Computed values

- TiAlRu2 (P4/mmm): SevenNet-l3i5 (machine-learned potential) average volume per atom 14.2 A^3/atom
- LiC (Immm, no. 71), biaxial ε<sub>∥</sub> = +1.6%, (001) plane: LDA average volume per atom 11.2 A^3/atom; vs measured: unstrained LiC (Immm): volume = 11.99 Å³/atom (diffraction)
- SrCa<sub>2</sub>In<sub>2</sub>Ge (Cmcm, no. 63): r2SCAN average volume per atom 30.4 A^3/atom
- KCl: PBEsol average volume per atom 30.1 A^3/atom; vs measured: volume = 31.15 Å³/atom (diffraction)
- AuBiAs<sub>6</sub>P<sub>8</sub> (Pnma, no. 62): r2SCAN average volume per atom 24.2 A^3/atom
- YGa<sub>2</sub> (P6/mmm, no. 191), P = 2 GPa: PBE average volume per atom 20.7 A^3/atom; vs measured: YGa2 (P6/mmm) at ambient pressure: volume = 21.10 Å³/atom (diffraction)
- NaTl<sub>2</sub>MoF<sub>6</sub> (Fm-3m, no. 225): r²SCAN+U average volume per atom 16.0 A^3/atom; vs measured: volume = 16.17 Å³/atom (diffraction)
- Na<sub>4</sub>Sb(PO<sub>4</sub>)<sub>3</sub> (R32, no. 155): r²SCAN+rVV10 average volume per atom 12.8 A^3/atom
- Ba2NiAsO6 (R-3m): r²SCAN+U average volume per atom 13.0 A^3/atom
- ZrZn2Al (P4/mmm): r2SCAN average volume per atom 16.5 A^3/atom
- P<sub>2</sub>O<sub>3</sub>S<sub>2</sub> (I2<sub>1</sub>3, no. 199): r²SCAN+rVV10 average volume per atom 18.0 A^3/atom; vs measured: P2O3S2 (I-4c2): volume = 19.88 Å³/atom (diffraction)
- CoFeTa<sub>4</sub>O<sub>12</sub> (Cmmm, no. 65): r²SCAN+U average volume per atom 11.6 A^3/atom
- Sr<sub>4</sub>Zn<sub>3</sub>F<sub>14</sub> (P-62m, no. 189): r2SCAN average volume per atom 13.4 A^3/atom; vs measured: Sr4Zn3F14 (Cm): volume = 13.49 Å³/atom (294 K, diffraction)
- zinc-blende BP (F-43m), +2.4% uniaxial strain along [111]: GFN1-xTB (tight binding) average volume per atom 12.2 A^3/atom; vs measured: unstrained BP (F-43m): volume = 11.77 Å³/atom (diffraction)
- SrAg<sub>5</sub> (P6/mmm, no. 191): PBEsol average volume per atom 20.8 A^3/atom; vs measured: volume = 21.29 Å³/atom (diffraction)
- OsO<sub>2</sub> (P4<sub>2</sub>/mnm, no. 136), P = 5 GPa: PBE average volume per atom 10.7 A^3/atom; vs measured: OsO2 (P42/mnm) at ambient pressure: volume = 10.75 Å³/atom (diffraction)
- CoCu<sub>2</sub>Be<sub>2</sub> (I4/mmm, no. 139): PBE average volume per atom 9.8 A^3/atom
- ZrBeB (P6<sub>3</sub>/mmc, no. 194): r2SCAN average volume per atom 11.7 A^3/atom
- Tl<sub>3</sub>OsO<sub>5</sub> (Pmma, no. 51): r2SCAN average volume per atom 19.3 A^3/atom
- Na3OCl (Pm-3m), +1.5% biaxial strain in the (001) plane: PBEsol average volume per atom 18.5 A^3/atom; vs measured: unstrained Na3OCl (Pm-3m): volume = 18.18 Å³/atom (diffraction)
- FeNbO<sub>4</sub> (I-4m2, no. 119): r²SCAN+rVV10 average volume per atom 12.2 A^3/atom; vs measured: FeNbO4 (P2/c): volume = 10.82 Å³/atom (diffraction)
- ScAu<sub>2</sub> (I4/mmm, no. 139): PET-OMAD-S (machine-learned potential) average volume per atom 17.8 A^3/atom
- SnWO<sub>4</sub> (P2<sub>1</sub>/c, no. 14): r²SCAN+rVV10 average volume per atom 15.7 A^3/atom; vs measured: SnWO4 (Pnna): volume = 13.65 Å³/atom (diffraction)
- TaAsP (P2/c, no. 13), 2/2 SL: PET-OMAD-S (machine-learned potential) average volume per atom 16.6 A^3/atom
- Li2FeAgAs2 (P-4m2): r2SCAN average volume per atom 17.4 A^3/atom
- anatase-type SnO<sub>2</sub>: rev-vdW-DF2 average volume per atom 14.4 A^3/atom; vs measured: SnO2 (P42/mnm): volume = 11.91 Å³/atom (diffraction)
- Cs6OCl4 (R-3c), -2% biaxial strain in the (0001) plane: PET-OMat-S+D3(BJ) (machine-learned potential) average volume per atom 37.7 A^3/atom; vs measured: unstrained Cs6OCl4 (R-3c): volume = 38.18 Å³/atom (diffraction)
- B2 ScAl: r2SCAN average volume per atom 19.1 A^3/atom
- V<sub>2</sub>FePt<sub>3</sub> (P2/c, no. 13): r2SCAN average volume per atom 14.2 A^3/atom
- YAu<sub>2</sub>Si<sub>2</sub> (I4/mmm, no. 139): PBEsol average volume per atom 18.0 A^3/atom
- Zr<sub>7</sub>O<sub>9</sub>F<sub>10</sub> (Pbam, no. 55): r²SCAN+rVV10 average volume per atom 13.8 A^3/atom
- Ta2WRu (P4/mmm): MACE-MPA-0 (machine-learned potential) average volume per atom 16.5 A^3/atom